Simulation summary

According to DFT-PBEsol, CaAg4P2 in Cmmm (+1.6% biaxial strain in the (001) plane) has a computed band-gap energy of 0.00 eV. According to rev-vdW-DF2, Pm2BiI2 in R-3m (remark: 4f levels left out) has a computed band-gap energy of 0.00 eV. According to HSE12s, Al5NPAs3 in R3m (at 6 GPa) has a computed band-gap energy of 0.70 eV. At the revM11 level, Hg3CdS2Se2 in Cmm2 (on the lattice of Hg3PbS2Se2) shows a computed band-gap energy of 4.84 eV. At the r2SCAN+rVV10 level, beta-GaS in P63/mmc (-0.75% uniaxial strain along [0001]) shows a computed band-gap energy of 1.85 eV. As measured, unstrained GaS (P63/mmc) has a band gap of 2.5 eV. According to DFT-HSE06, In13Ge2B2As15S64 in P1 has a computed band-gap energy of 1.98 eV. At the HSE03 level, MoReS2Te2 in Cm (+1.2% shear strain between [001] and [010]) shows a computed band-gap energy of 0.00 eV. At the DFT-HSE06 level, Rb3Y2InO6 in C2/m shows a computed band-gap energy of 4.56 eV. At the HSE12s level, NbO in Pm-3m (+1% uniaxial strain along [111], other dimensions held) shows a computed band-gap energy of 0.00 eV. Experiment gives unstrained NbO (Pm-3m) a band gap of 0 eV (a metal, no gap). According to DFT-HSE06, C14H18N4 in Pc has a computed band-gap energy of 3.62 eV. According to B3LYP, chalcopyrite AgAlS2 in I-42d (on the r2SCAN structure) has a computed band-gap energy of 3.52 eV. When it is measured, the band gap is 3.13 eV (chalcopyrite). At the DFT-r2SCAN level, EuZr4(PO4)6 in R-3 shows a computed band-gap energy of 1.06 eV. According to DFT-HSE06, rhombohedral C60 polymer (C) has a computed band-gap energy of 1.32 eV. Measurements on C (diamond, Fd-3m) find a band gap of 5.4 eV (0 K). According to GW (G₀W₀@r2SCAN), wollastonite (CaSiO3) in P-1 has a computed band-gap energy of 8.07 eV. According to DFT-HSE06, AlNb3(AsO4)6 in R3 has a computed band-gap energy of 4.88 eV. At the HSEsol level, Pd8InGa2 in Immm shows a computed band-gap energy of 0.00 eV.